formula; symmetry; case; observed; method; remark; result
Ti₅S₄; I4/m; -; -; HSE06; -; E_f -1.39 eV per atom
Mn2Co2Ni2InGa; P-4m2; -; -; r2SCAN; -; "wavelength of the reflectance dip 470 nm; reflectance R(λ_dip) 39 %"
amorphous SiO₂/4H-SiC; -; -; the interface of SiO2 with SiC (4H): conduction band offset 2.7 eV (SiO2's edge is the higher); r²SCAN with hybrid band edges; "a learned potential made the glass; this method failed a lab check: barrier for electrons"; electron tunneling barrier 3.17 eV
RhYP; I4₁md; -; -; r2SCAN; -; "interband ε2 at 3 eV 7.2; interband ε2 at 5 eV 7.8"
Al₃Ac₂Si; Pmm2; -; -; r2SCAN; -; "bare intraband plasma frequency ħω_p 3.18 eV; unscreened plasma energy (minimum over polarisation directions) 2.79 eV; lowest volume plasmon energy Ep 12.44 eV; percentage of solar radiation absorbed by an opaque slab 48 %; luminous transmittance of a 10 nm thick film 27 %; energy width ΔE of the hyperbolic window 0.00 eV"
CoZn₁₃/3C-SiC (110); -; -; -; r2SCAN; -; interfacial energy 2.03 J m⁻²
Ca3PCl3; Pm-3m; -; -; r²SCAN+rVV10; -; "vib. free energy (50 K) 32 meV/atom; vib. free energy (100 K) 28 meV/atom; vib. free energy (200 K) 10 meV/atom; vib. free energy (298 K) -19 meV/atom; vib. free energy (600 K) -151 meV/atom; vib. free energy (1000 K) -385 meV/atom"
amorphous SiO₂/CrPt interface; -; -; -; r²SCAN with HSE06 band edges; "a learned potential made the glass; doubtful"; φBp 4.762 eV
Pt₆Pd₂La₂Sb; Amm2; -; -; r2SCAN; -; "second-order elastic constant C44 37.5 GPa; second-order elastic constant C55 57.1 GPa; second-order elastic constant C66 15.8 GPa"
Heusler GaCo₂Fe; -; -; volume 11.80 Å³/atom (diffraction); HSE03; -; average volume per atom 12.1 Å^3/atom
KAgPS3; C2/m; -; -; r²SCAN+rVV10 shifted to the HSE06 gap; -; "n (λ = 589 nm, E at 29° to a) 2.33; refractive index at 56° from [001] at a wavelength of 589 nm 2.38; index of refraction along b at a wavelength of 589 nm 2.44"
tetragonal YPO₄; -; -; -; RPBE; -; E_f -2.84 eV per atom
Ti3NiGa2C; Fd-3m; -; -; r2SCAN; -; "bare intraband plasma frequency ħω_p 1.75 eV; lowest volume plasmon energy Ep 17.54 eV; percentage of solar radiation absorbed by an opaque slab 47 %; luminous transmittance of a 10 nm thick film 28 %; mean imaginary dielectric constant ε₂ due to interband transitions at wavelengths of 800 to 2500 nm 37"
Hg3CdS4; I-42m; S on Hg's site, site 2a at 0 0 0; -; r²SCAN+rVV10 with HSE06 band edges; further charges may be stable; "charge-state transition level (+/2+) referenced to the VBM 0.23 eV; charge-state transition level (+/2+) under the CBM 0.58 eV; charge-state transition level (0/+) referenced to the VBM 0.62 eV; charge-state transition level (0/+) under the CBM 0.20 eV"
Al₂InNAs₂; Imm2; (100)-plane biaxial strain: -0.75%; -; r²SCAN+SOC; -; "strain energy 1.329 meV/atom; mean in-plane stress σ∥ (positive = tensile) -1.450 GPa"
TiO₂ (100) (P4₂/mnm) contacted by orthorhombic Mo₂C (101), fit 3; -; -; -; r²SCAN+rVV10 with HSE06 band edges; this method failed a lab check: a barrier's change between two metals on one substrate; "φBn 0.467 eV; φBp 2.91 eV"
F as an interstitial at the interface of C54-TiSi2(311) on Si(111); -; 0.43×10¹⁴ per cm²; -; r2SCAN; "another sort of site lies lower; an idealized interface; this method failed its lab check"; ΔΦBn (doped − undoped) 0.00 eV
BiY₃O₃; C2/m; -; -; r2SCAN; -; "bulk/shear modulus ratio 2.18; longitudinal speed of sound 5.03 km/s; S-wave velocity VS 2.68 km/s; vm 2.99 km/s; θD 335 K; amorphous limit of the lattice thermal conductivity 0.82 W/mK"
MoTe₂; P6̄m2; -; MoTe2 (P63/mmc): volume 24.96 Å³/atom (diffraction); r²SCAN+rVV10; -; average volume per atom 26.6 Å^3/atom
InAlSb2; I-42d; Mg on In's site; -; HSE06; -; "charge-state transition level (-/0) referenced to the VBM 0.03 eV; charge-state transition level (-/0) under the CBM 1.30 eV"
C₁₂H₁₂CuN₄O₄; C2/c; -; -; r²SCAN+rVV10; -; "EFG Vzz (Cu) -12.6 ×10²¹ V/m²; EFG asymmetry parameter η at the Cu site 0.04; absolute value of the nuclear quadrupole coupling constant of copper 67.3 MHz; highest-frequency Cu NQR line 33.7 MHz"
AlCuTi; Cmcm; -; -; r2SCAN; -; "EFG Vzz (Ti) 1.29 ×10²¹ V/m²; EFG asymmetry parameter η at the Ti site 0.47; absolute value of the nuclear quadrupole coupling constant of titanium 7.73 MHz; highest-frequency Ti NQR line 1.62 MHz; EFG Vzz (Cu) -0.31 ×10²¹ V/m²; EFG asymmetry parameter η at the Cu site 0.57"
Co3CuN; Pm-3m; -; -; r2SCAN; -; "reflectance at 450 nm 47 %; reflectance at 550 nm 54 %; reflectance at 633 nm 54 %; reflectance at 650 nm 53 %"
Ho₂O₂S; P3̄m1; -; -; HSE06; -; "high-frequency relative permittivity 4.58; optical index n 2.14; birefringence Δn 0.011; below-gap reflectance 0.132; electronic dipole polarizability 10.4 Å³ per formula unit"